formula, source, unit cell volume [Å³]
"Y2C (R-3m, hexagonal axes, Z = 3, diffraction)", experimental, 204
"NpO2 (fluorite structure, Fm-3m, 12 atoms per cell)", experimental, 161
"TbSi2Pd2 (I4/mmm, 10 atoms per cell, diffraction)", experimental, 163
"CsCdBr3 (Pm-3m, 5 atoms per cell, diffraction)", experimental, 151
"BaSe3 (P-421m, Z = 2, diffraction)", experimental, 225
"H6C6NClO2 (P21/c, Z = 4, 298 K, diffraction)", experimental, 715
"K3VS4 (orthorhombic K3[VS4], Pnma, 32 atoms per cell, 130 K, Pnma setting, single crystal XRD)", experimental, 866
"Tm (hcp, P63/mmc, 2 atoms per cell)", experimental, 60
"KP2H3O6 (P21/c, 48 atoms per cell, 100 K, diffraction)", experimental, 604
"Sm2O2S (P-3m1, 5 atoms per cell, powder, XRD pattern fitting)", experimental, 87
"MnS (Fm-3m, Z = 4, diffraction)", experimental, 144
"H7C3N4Cl (C2/c, Z = 4, 233 K, diffraction)", experimental, 588